| Formula | Symmetry | System | Functional | Remark | Result | experiment |
|---|---|---|---|---|---|---|
| melt-quenched amorphous SiC (atomic ratio Si:C = 36:64, 2.043 g/cc) | - | - | r²SCAN+rVV10 | a learned potential made the glass | S_vib(300 K) 1.36 k_B per atom; ZPVE 115 meV atom⁻¹ | - |
| Sc2NbZn | P4/mmm | -1.2% biaxial strain in the (100) plane | PBEsol+DMFT | - | Sommerfeld coefficient γ 9.284 mJ/(mol K²) | - |
| Pt3Co4(001) slab | I4/mmm | t_film = 12.5 Å | PBEsol+DMFT | - | Sommerfeld coefficient γ 171.71 mJ/(mol K²) | - |
| CaIn2O4 | Cmcm | - | r2SCAN meta-GGA | - | Cv (T = 50 K) 21.0 J/(mol K); Cv (T = 100 K) 60.2 J/(mol K); Cv (T = 200 K) 116.2 J/(mol K); Cv (T = 298 K) 142.1 J/(mol K); Cv (T = 600 K) 165.2 J/(mol K); Cv (T = 1000 K) 170.8 J/(mol K) | - |
| Sn2ZnPt2RhY3 | Amm2 | - | r2SCAN meta-GGA | - | ΔE_hull 28 meV atom⁻¹; atomisation energy per atom 5.18 eV atom⁻¹; total density of states (TDOS) at EF 0.69 per eV per atom; unrenormalised electronic heat capacity coefficient 14.58 mJ/(mol K²); mass per unit volume 9.46 g/cm³; formation energy per atom including spin-orbit coupling -1.038 eV atom⁻¹ | - |
| Co2YP2(100) slab | P4/nmm | t_film = 5.8 Å | PBEsol+DMFT | - | Sommerfeld coefficient γ 24.655 mJ/(mol K²) | - |
| PdNiMgF6 | P4_2nm | - | r²SCAN+U | - | Cv (T = 50 K) 28.8 J/(mol K); Cv (T = 100 K) 84.6 J/(mol K); Cv (T = 200 K) 158.4 J/(mol K); Cv (T = 298 K) 189.0 J/(mol K); Cv (T = 600 K) 214.2 J/(mol K); Cv (T = 1000 K) 220.5 J/(mol K) | - |
| MgSO4 | Pmn2_1 | - | PET-OMAD-S (machine-learned potential) | - | frequency of the lowest Γ-point optical mode (negative values denote imaginary frequencies) 158.6 cm^-1; coefficient of linear expansion at 300 K averaged over the three principal axes 11.81 ppm/°C; Grüneisen constant γ at 300 K 1.085; Cp (300 K) 98.34 J/(mol K); entropy (298.15 K) 92.52 J/(mol K) | MgSO4 (Cmcm): linear thermal expansion coefficient 12.5 10⁻⁶/K (300 K, neutron powder diffraction); MgSO4 (phase not stated): heat capacity 23.06 cal/(mol K) (298 K), standard entropy 95.4 J/(mol K) (298 K) |
| NiNbB | Cmcm | - | r2SCAN meta-GGA | - | ΔE_hull 27 meV atom⁻¹; atomisation energy per atom 6.35 eV atom⁻¹; total density of states (TDOS) at EF 0.41 per eV per atom; unrenormalised electronic heat capacity coefficient 2.91 mJ/(mol K²); mass per unit volume 8.11 g/cm³ | - |
| NbSi2C3 | I-4m2 | - | PBEsol+DMFT | - | Sommerfeld coefficient γ 8.046 mJ/(mol K²) | - |
| Sr4Te3 | R-3m | - | r²SCAN+rVV10 | - | ΔE_hull 56 meV atom⁻¹; atomisation energy per atom 3.88 eV atom⁻¹; total density of states (TDOS) at EF 0.19 per eV per atom; unrenormalised electronic heat capacity coefficient 3.08 mJ/(mol K²); mass per unit volume 4.27 g/cm³; formation energy per atom including spin-orbit coupling -1.686 eV atom⁻¹ | - |
| Ag3Zn2 | I4/mmm | - | r2SCAN meta-GGA | - | ΔE_hull 14 meV atom⁻¹; atomisation energy per atom 2.34 eV atom⁻¹; total density of states (TDOS) at EF 0.26 per eV per atom; unrenormalised electronic heat capacity coefficient 3.05 mJ/(mol K²); mass per unit volume 9.50 g/cm³ | - |
| CuTi5Sb3 | P6_3/mcm | - | r2SCAN meta-GGA | - | phonon contribution to the entropy (T = 50 K) 20.7 J/(mol K); phonon contribution to the entropy (T = 100 K) 82.8 J/(mol K); phonon contribution to the entropy (T = 200 K) 197.1 J/(mol K); phonon contribution to the entropy (T = 298 K) 278.1 J/(mol K); phonon contribution to the entropy (T = 600 K) 429.3 J/(mol K); phonon contribution to the entropy (T = 1000 K) 542.7 J/(mol K) | - |
| Ta3Te2S4 | P3m1 | - | r²SCAN+rVV10 | - | ΔE_hull 118 meV atom⁻¹; atomisation energy per atom 5.58 eV atom⁻¹; total density of states (TDOS) at EF 0.62 per eV per atom; unrenormalised electronic heat capacity coefficient 13.05 mJ/(mol K²); mass per unit volume 7.66 g/cm³; formation energy per atom including spin-orbit coupling -0.876 eV atom⁻¹ | - |
| K3Pb5ThF17 | Pm | element: F | r²SCAN, harmonic | - | edge wavenumber ratio ν_high/ν_low for the first gap in the r2SCAN lattice vibration spectrum (1 in the absence of a gap) 1.13; zero-point energy (r2SCAN) 33.4 meV atom⁻¹; r2SCAN vibrational entropy at 298 K 887 J/(mol K); r2SCAN mean phonon frequency ⟨ω⟩ of the F sublattice 221 cm^-1; average force constant of the F atoms from the r2SCAN meta-GGA 63 N/m; r2SCAN rms vibrational amplitude of F per Cartesian direction at 0 K 0.0707 angstrom | - |
| WCr4 | I4/m | - | PBEsol+DMFT | - | Sommerfeld coefficient γ 9.345 mJ/(mol K²) | - |